With HSE with exchange set by host (25% Si, 33% Ge), we obtain for Si with 5% Ge, doped with 10^19.23 cm⁻³ B, grown at 900 °C (remark: an upper limit) a base-10 logarithm of the compensating charge per cubic centimeter of 12.
When Nb2O5 (phase not stated) is measured, the formation enthalpy is -442 kcal/mol, or -2.74 eV/atom. With r2SCAN, we obtain for Nb2O5 (niobium pentoxide) (#65) (no spin) an enthalpy of formation of -2.86 eV/atom.
With r2SCAN, we obtain for RuCaAsF (#129) an enthalpy of formation of -2.07 eV/atom.
Calculations on BAl2P2As (#119) with PBEsol yield a density of 3.109 g/cm³, an average nearest-neighbor distance of 2.229 Å, a cell length a of 3.642 Å, a c-axis length of 16.24 Å and a ⟨d_NN⟩ (B site, 4-fold coordination) of 2.106 Å.
With r2SCAN, we obtain for MnGaAsTe (P-4m2) a density of 5.21 g/cm³, a formation energy with respect to competing phases of 251 meV/atom, a cohesive energy E_c of 3.07 eV/atom and an electronic DOS g(E_F) of 0.18 per eV per atom.
In the lab, CsF (Fm-3m) shows a bulk modulus of 23.5 GPa (rock-salt). Calculations on NaCl-type cesium fluoride with PBE yield an incompressibility of 21 GPa.
Calculations on molybdenum nickel carbide (Mo2NiC2) (#139) with r2SCAN yield a density of 8.38 g/cm³, a formation energy with respect to competing phases of 166 meV/atom, a cohesive energy E_c of 6.19 eV/atom and an electronic DOS g(E_F) of 0.67 per eV per atom.
With r2SCAN, we obtain for RbMg2As2H (I4mm) a density of 3.27 g/cm³ and a formation energy with respect to competing phases of 12 meV/atom.
Calculations on thallium magnesium nickel chloride (Tl2MgNiCl6) (#164) with r²SCAN+rVV10 yield a density of 4.97 g/cm³, a formation energy with respect to competing phases of 16 meV/atom and a cohesive energy E_c of 3.43 eV/atom.
With r2SCAN, we obtain for MoBO4 (I41/amd) a net spin moment of 0.00 μB/atom.
With PBEsol, we obtain for LiAu3 (Pm-3m) a density of 15.69 g/cm³ and an electronic DOS g(E_F) of 0.30 per eV per atom.
Calculations on BeAu (Pm-3m) with PBEsol yield a density of 13.63 g/cm³, an average nearest-neighbor distance of 2.536 Å, a cell length a of 2.928 Å and a ⟨d_NN⟩ (Au site, 8-fold coordination) of 2.536 Å.
With PBE, we obtain for cerium yttrium antimonide (Ce2Y3Sb3) (#123) a density of 6.64 g/cm³, a formation energy with respect to competing phases of -21 meV/atom, a cohesive energy E_c of 4.61 eV/atom and an electronic DOS g(E_F) of 1.12 per eV per atom.
Calculations on clinopyroxene ZnSiO3 (C2/c) with the Bethe-Salpeter equation (on r²SCAN's bands) yield a lowest singlet exciton binding energy from the Bethe–Salpeter equation of 0.629 eV, a splitting between the lowest singlet and the lowest bright exciton of 357 meV and an E(first non-dark singlet) − E(S_1) of 175 meV.
With SevenNet-l3i5 (machine-learned potential), we obtain for tantalum vanadium nitride (TaVN2) (#187) a min. optical phonon freq. at Γ (imag. as negative) of 125.7 cm⁻¹.
With r²SCAN, from the optical spectrum, we obtain for YBC (#63) an ω_p,intra of 3.72 eV.
With PBEsol, we obtain for CuIr3 intermetallic (#221) an electronic DOS in a window of about ±0.4 eV centered on the Fermi energy of 1.371 states/eV per atom, a VRH shear modulus G of 127.3 GPa, an aggregate Young's modulus Y (VRH) of 337.3 GPa, a Γ-point frequency of the computational cell's topmost phonon branch of 212.6 cm⁻¹, a mixing energy relative to Ir and Cu in the Fm-3m structure of 232.7 meV/atom and a ν (Hill average) of 0.325.
With PET-OMAD-S+D3(BJ) (machine-learned potential), we obtain for a 2D sheet of berndtite (tin disulfide) (#164) (5 layers) a cleavage energy of 0.52 J m⁻².
With HSE06, we obtain for CoCO3 (R-3c) (remark: doubtful) a theoretical largest E_g near the Fermi energy of 4.441 eV.
Calculations on sodium strontium arsenide (NaSr2As) (#166) with HSE06 yield a density of 2.67 g/cm³.
Calculations on BAsO4 (boron arsenate) (#82) (on the lattice of BPO4) with LDA yield an electron band mass of 0.64 m_e.
With r2SCAN, we obtain for cubic hafnium(IV) nitride an enthalpy of formation of -1.79 eV/atom.
With PBE, we obtain for lanthanum magnesium silicide (LaMgSi2) (#141) a net spin moment of 0.00 μB/atom.
Calculations on indium gallium aluminum antimonide (InGaAl2Sb4) (#160) with HSE06 yield a theoretical E_g of 0.77 eV.
When CaF2 (Fm-3m) is measured, the thermal conductivity is 9.71 W/(m K) (298 K). Calculations on cubic calcium fluoride with PET-MAD-S 1.6+D3(BJ) (machine-learned potential) yield an average lattice thermal conductivity at 300 K of 9.544 W/(m·K) and an isotropic average of the lattice thermal conductivity tensor at 300 K in the absence of isotopic disorder of 9.591 W/(m·K).
Calculations on calcite (calcium carbonate) with PBE0@PBE yield a theoretical E_g of 8.01 eV.
With an independent-particle absorption spectrum (r²SCAN, shifted to HSE06's gap), we obtain for Ca3SbH9B2 (#4) (gap: HSE06, wavelength: 589, thickness: 500) a theoretical absorption onset offset E_onset − E_g of 0.03 eV, an index of refraction at 589 nm of 2.34 and a Δn at 589 nm of 0.030.
Calculations on V2SiB2 (#187) with r2SCAN yield a G of 166.3 GPa and an elastic modulus (E) of 402 GPa.
When PbHfO3 (Pbam) is measured, the volume is 13.97 Å³/atom (diffraction). Calculations on PbHfO3 (lead hafnate) (#108) with HSE06 yield a cell volume per atom of 14.2 Å³ per atom.
Calculations on a sheet of SbGaSe2S (two layers, turned 180°, Se over Sb) with PBE+D3 (remark: doubtful: it includes the strain energy of another functional's geometry) yield an interlayer binding energy of the bilayer of 0.300 J m⁻².
Calculations on RbKBr2O6 (#160) with r2SCAN yield a theoretical E_g of 4.31 eV.
With LDA, we obtain for ordered Cd0.5Zn0.5Se(11-20) surface (#160) (4.1 Å film) a conduction band minimum below the vacuum level of 3.90 eV.